## CsRb2Au3As2 (space group R-3m)
r2SCAN results
lattice constant a: 6.442 Å
lattice constant c: 20.82 Å

## Ba<sub>3</sub>ZnN<sub>2</sub>O (space group P4/mmm)
HSE06 results
lattice constant a: 4.099 Å
lattice constant c: 9.187 Å
density: 5.609 g/cm³
mean distance to the nearest neighbour: 2.280 Å
shortest distance between two atoms: 1.832 Å

## Ca<sub>4</sub>HfNb<sub>3</sub>N<sub>8</sub> (space group R-3m), O-for-N substitution (ON) (next to 3 Ca and 3 Nb), 12.5% O substitution
r2SCAN results
lattice constant a: 6.416 Å
lattice constant c: 16.60 Å
mean distance from the doped site to its 6 nearest neighbours: 2.360 Å
change in volume per atom: 0.236 %

## defect chalcopyrite ZnIn<sub>2</sub>Se<sub>4</sub>
r2SCAN results
lattice constant a: 5.748 Å
lattice constant c: 11.64 Å
density: 5.277 g/cm³
mean distance to the nearest neighbour: 2.511 Å
lab value: a = 5.711, c = 11.42 Å (defect chalcopyrite, 298 K), density = 5.44 g/cm³ (defect chalcopyrite)

## Nb<sub>2</sub>Mo<sub>2</sub>CN<sub>3</sub> (space group P2/m), P-for-N substitution (PN) (site 2 of 3), 1 out of 12
r2SCAN results
lattice constant a: 5.165 Å
lattice constant b: 2.976 Å
lattice constant c: 5.575 Å
mean distance from the doped site to its 6 nearest neighbours: 2.336 Å
change in volume per atom: 3.316 %

## Rb<sub>2</sub>TeCl<sub>2</sub>Br<sub>4</sub> (space group I4/m)
PBEsol results
lattice constant a: 7.509 Å
lattice constant c: 10.46 Å
density: 3.878 g/cm³
mean distance to the nearest neighbour: 2.860 Å

## SrV<sub>3</sub>O<sub>7</sub> (space group Pmmn)
r2SCAN results
lattice constant a: 5.273 Å
lattice constant b: 10.44 Å
lattice constant c: 5.432 Å
lab value: a = 5.295, b = 10.534, c = 5.295 Å (225 K, diffraction, on the paper's own axes)

## PtAg<sub>3</sub> (space group Pm-3m), Fe-for-Ag substitution (FeAg), 4.17% Fe substitution
r2SCAN results
lattice constant a: 4.044 Å
mean distance from the doped site to its 12 nearest neighbours: 2.818 Å
change in volume per atom: -0.630 %

## Cr<sub>4</sub>Cu<sub>2</sub>CN (space group Pmm2), under uniaxial strain of -1.5% in the [001] direction
PBEsol results
lattice constant a: 2.723 Å
lattice constant b: 3.874 Å
lattice constant c: 7.625 Å
density: 7.454 g/cm³
mean distance to the nearest neighbour: 2.017 Å
shortest distance from C to its first shell of neighbours: 1.867 Å

## HfGeSi2O8 (space group P3)
r2SCAN results
lattice constant a: 5.279 Å
lattice constant c: 9.248 Å
density: 3.239 g/cm³
mean distance to the nearest neighbour: 1.650 Å
shortest distance from Hf to its first shell of neighbours: 1.924 Å
longest distance from Hf to its first shell of neighbours: 1.936 Å

## Mg<sub>2</sub>TaN<sub>3</sub> (space group C2/m)
r2SCAN results
lattice constant a: 5.350 Å
lattice constant b: 9.251 Å
lattice constant c: 5.351 Å
density: 7.232 g/cm³
mean distance to the nearest neighbour: 2.127 Å
β of the conventional cell: 109.6 °

## ScHfSb (space group P4/nmm)
r2SCAN results
lattice constant a: 4.203 Å
lattice constant c: 7.763 Å
density: 8.358 g/cm³
mean distance to the nearest neighbour: 2.957 Å

## CeCu2Si2 (space group I4/mmm)
HSE06+D3 results
lattice constant a: 4.024 Å
lattice constant c: 9.782 Å
lab value: a = 4.103, c = 9.926 Å (ThCr2Si2 type, polycrystal, cast sample, <200 ppm Fe, X-ray Guinier powder)

## TaW<sub>3</sub>S<sub>4</sub>Se<sub>4</sub> (space group Cm)
r2SCAN+D3(BJ) results
lattice constant a: 25.32 Å
lattice constant b: 3.277 Å
lattice constant c: 5.668 Å

## cubic Laves phase PrPt<sub>2</sub>
optB86b-vdW results
lattice constant a: 7.779 Å
lab value: a = 7.711 Å (MgCu2 type)

## PbV<sub>2</sub>O<sub>6</sub> (space group C2/m)
PBEsol results
lattice constant a: 10.69 Å
lattice constant b: 3.660 Å
lattice constant c: 7.363 Å
density: 4.769 g/cm³
mean distance to the nearest neighbour: 1.797 Å
β of the conventional cell: 101.8 °
lab value: PbV2O6 (Pnma): density = 5.88 g/cm³

## BeAl<sub>6</sub>O<sub>10</sub> (space group P2<sub>1</sub>/c)
r2SCAN results
lattice constant a: 8.923 Å
lattice constant b: 13.818 Å
lattice constant c: 9.552 Å
cell angle β: 90.03 degrees

## ScInAl<sub>2</sub>N<sub>4</sub> (space group P3m1), under uniaxial strain of -3% in the [0001] direction
PBEsol results
lattice constant a: 3.339 Å
lattice constant c: 10.33 Å
density: 4.490 g/cm³
mean distance to the nearest neighbour: 1.940 Å
shortest distance from In to its first shell of neighbours: 2.075 Å
longest distance from In to its first shell of neighbours: 2.184 Å

## Sr2IrPtGa4 (space group Amm2), +0.75% biaxial strain in the (001) plane
r2SCAN results
lattice constant a: 7.439 Å
lattice constant b: 4.190 Å
lattice constant c: 11.19 Å
density: 8.010 g/cm³
mean distance to the nearest neighbour: 2.693 Å
shortest distance from Ir to its first shell of neighbours: 2.561 Å

## D022 NbAl<sub>3</sub>
AM05 results
lattice constant a: 3.823 Å
lattice constant c: 8.558 Å
lab value: a = 3.844, c = 8.605 Å (D022)

## Mg<sub>2</sub>VI<sub>6</sub> (space group P-1), S-for-I substitution (S<sub>I</sub>) (next to 3 Mg), 1 out of 24
r2SCAN+D3(BJ) results
lattice constant a: 4.097 Å
lattice constant b: 8.327 Å
lattice constant c: 9.259 Å
mean distance from the doped site to its 3 nearest neighbours: 2.404 Å
change in volume per atom: -1.741 %

## KLiMnCl6 (space group P312)
r2SCAN results
lattice constant a: 6.300 Å
density: 2.208 g/cm³
mean distance to the nearest neighbour: 2.403 Å

## LaNiC<sub>2</sub> (space group Amm2)
r2SCAN0 results
lattice constant a: 3.973 Å
lattice constant b: 4.512 Å
lattice constant c: 6.156 Å
lab value: a = 3.956, b = 4.563, c = 6.204 Å (on the paper's own axes)

## PbSe<sub>2</sub> (space group I4/mcm), Zr-for-Pb substitution (ZrPb), 1 out of 8
r2SCAN results
lattice constant a: 6.431 Å
lattice constant c: 7.671 Å
mean distance from the doped site to its 8 nearest neighbours: 2.847 Å
change in volume per atom: -3.097 %